Values from experiment

## Cu2Hg2SF6 (cubic, Fd-3m, 88 atoms per cell)
Experimental results
unit-cell volume: 1240 Å³

## KCuO2 (Cmcm, 16 atoms per cell, diffraction)
Experimental results
unit-cell volume: 278 Å³

## PrO2 (fluorite, Fm-3m, 12 atoms per cell, 298 K)
Experimental results
unit-cell volume: 157 Å³

## SiO2 (P21212, Z = 16, diffraction)
Experimental results
unit-cell volume: 700 Å³

## Fe2NiGa (inverse Heusler, Hg2CuTi type, F-43m, Z = 4, XRD refinement)
Experimental results
unit-cell volume: 193 Å³

## ThO2 (fluorite, Fm-3m, 12 atoms per cell, 1215 K)
Experimental results
unit-cell volume: 180 Å³

## PtS2 (CdI2 type (C6), P-3m1, 3 atoms per cell)
Experimental results
unit-cell volume: 54 Å³

## MnHg (Pm-3m, 2 atoms per cell, diffraction)
Experimental results
unit-cell volume: 37 Å³

## Co2VGa (Heusler, Fm-3m, 16 atoms per cell)
Experimental results
unit-cell volume: 193 Å³

## CaZnF4 (I41/a, 24 atoms per cell, diffraction)
Experimental results
unit-cell volume: 312 Å³

## TbSe (Fm-3m, 8 atoms per cell, diffraction)
Experimental results
unit-cell volume: 189 Å³

## AlPO4 (berlinite (alpha), P3121, 18 atoms per cell)
Experimental results
unit-cell volume: 231 Å³

## Ba2Na2B10H2O19 (C2, Z = 2, diffraction)
Experimental results
unit-cell volume: 714 Å³

## HoTe (Fm-3m, 8 atoms per cell, diffraction)
Experimental results
unit-cell volume: 221 Å³

## C4H4O3Cl4 (P21/c, Z = 4, 293 K, diffraction)
Experimental results
unit-cell volume: 877 Å³

## K3CoN6O12 (Fm-3, 88 atoms per cell, diffraction)
Experimental results
unit-cell volume: 1140 Å³

## Li3Ag (Fm-3m, 16 atoms per cell, X-ray powder diffraction)
Experimental results
unit-cell volume: 276 Å³

## Gd2Al6Si4Pt (R-3m, hexagonal axes, 39 atoms per cell, 293 K, diffraction)
Experimental results
unit-cell volume: 766 Å³

## Pt3In7 (Im-3m, 40 atoms per cell, single crystal, 295 K, single-crystal X-ray diffraction)
Experimental results
unit-cell volume: 839 Å³

## CoCr2O4 (cubic spinel, Fd-3m, Z = 8, ceramic, powder diffraction)
Experimental results
unit-cell volume: 579 Å³

## LuPtGe (Pnma, Z = 4, single crystal, single-crystal diffraction)
Experimental results
unit-cell volume: 220 Å³

## Zr6Co23 (Fm-3m, Z = 4, diffraction)
Experimental results
unit-cell volume: 1530 Å³

## ErCoH8C6N6O4 (Cmcm, Z = 4, 300 K, diffraction)
Experimental results
unit-cell volume: 1240 Å³

## BH4NF4 (Pnma, Z = 4, diffraction)
Experimental results
unit-cell volume: 375 Å³